orthorhombic indium oxide bromide (InOBr) [Pmmn] was studied in r²SCAN, where its electronic permittivity equals 3.69, its lowest optical vibration at Γ equals 45 cm⁻¹, its highest vibration at Γ, with the longitudinal shift equals 619 cm⁻¹ and its birefringence within the layers equals 0.202.

Y3BiSe6 [P21/m] was studied in r²SCAN+rVV10, where its magnetic moment equals 0.0 μB per atom.

Within r²SCAN+rVV10, trigonal Mo₂Te₃Se [P3m1] is found to have a density-of-states mass of the electrons of 2.334 mₑ, an electron mass in the lightest direction of 0.584 mₑ, an electron mass in the heaviest direction of 11.365 mₑ, an electrons' distance to the next band at their edge of 0.47 eV, a density-of-states mass of the holes of 1.94 mₑ and a hole mass in the lightest direction of 1.088 mₑ.

rhombohedral PbCdTe₂ [R3̄m] (uniaxial [0001] strain of +2.4%, laterally clamped) was studied in PBEsol, where its density of states within about 0.2 eV of the Fermi level equals 0.111 states/eV per atom.

Within r²SCAN+rVV10, orthorhombic Na₄Mg₄Bi₃Sb [Pmc2₁] is found to have a formation energy of -0.5 eV per atom.

Within r²SCAN+rVV10, trigonal PtC₆Te₂ [P3̄m1] is found to have a formation energy of -0.1 eV per atom.

YAuO2 [P63/mmc] (on the lattice of YAgO2) was studied in HSE06, where its calculated band gap equals 3.3 eV.

Within r²SCAN, tetragonal KAu₂As₄ [I4/mmm] is found to have a volume of 26 Å³ per atom.

Within HSE with exact exchange tuned to Koopmans' condition for each design, a hole carrier in the rutile phase of SnO₂ is found to have a self-trapping energy of 0.280 eV, a hopping barrier of 0.337 eV, an optical depth of 1.69 eV and an energy left once the hole has gone of 0.000 eV.

ScZr3N4 [Pm-3m] was studied in PBEsol, where its phonon-limited resistivity at 300 K equals 10 μΩ cm.

A 2D slab of CdI2-type platinum(IV) selenide (3L) was studied in LDA (VWN) (remark: doubtful: it includes the strain energy of another functional's geometry), where its cleavage energy equals 0.5 J/m².

Within PBEsol, Li2Pt2CuZn [P-6m2] is found to have a volume of 13 Å³ per atom.

Within r²SCAN, tetragonal PaCoSi₃ [I4mm] is found to have a density of 8.11 g/cm³, an energy above competing phases of 14 meV/atom, a cohesive energy of 5.57 eV/atom and a states at Fermi level of 0.59 per eV per atom.

Within PBEsol, the (110) face of tetragonal Ag₃Br₂I [I4/mmm] (5.8-Å-thick slab) is found to have a calculated band gap of 1.3 eV.

hexagonal Sc₆AlSn [P6̄m2] was studied in PBE, where its formation energy equals -0.4 eV per atom.

Within PBE, tetragonal lutetium tellurate (Lu₂TeO₆) [P4₂/mnm] is found to have a magnetic moment of 0.0 μB per atom.

Within r²SCAN, rhombohedral Ca₂Au₃Zn₁₄ [R3m] is found to have a density of 8.49 g/cm³, an energy above competing phases of -3 meV/atom, a cohesive energy of 2.15 eV/atom and a states at Fermi level of 0.29 per eV per atom.

ThTaN3 [Pm-3m] was studied in r²SCAN (remark: without LO-TO splitting), where its highest zone-center phonon equals 721 cm⁻¹.

A 2D slab of rhombohedral vanadium trichloride (VCl₃) [R3̄] (2L) was studied in PBE+D3(BJ), where its cleavage energy equals 0.2 J/m².

Within r²SCAN+U, tetragonal CoMn₃O₄ [I4̄2m] is found to have a density of 4.64 g/cm³ and an energy above competing phases of 26 meV/atom.

cubic aluminium (Al) [Fm3̄m] (ε_biax = -0.75% in the (001) plane) was studied in r²SCAN (remark: doubtful: the k-mesh, or the interpolation on it, may be too coarse), where its volume equals 16 Å³ per atom. Experimentally, unstrained Al (Fm-3m) has a volume of 16.41 Å³/atom (diffraction).

Within LDA, a 2D slab of 1T-tin(IV) selenide (4L) is found to have a cleavage energy of 0.2 J/m².

Within PBEsol, tetragonal TiTa₂Ru₃ [P4/mmm] is found to have an elastic constant C33 of 349.6 GPa, an elastic constant C44 of 90.79 GPa, a Poisson's ratio (Hill average) of 0.344, a longitudinal speed of sound in a polycrystal of 5.384 km/s, a transverse speed of sound in a polycrystal of 2.627 km/s and an elastic Debye temperature of 356.3 K.

Within HSE06, trigonal Bi₂B₃N₃Te₄ [P321] is found to have a calculated band gap of 0.7 eV.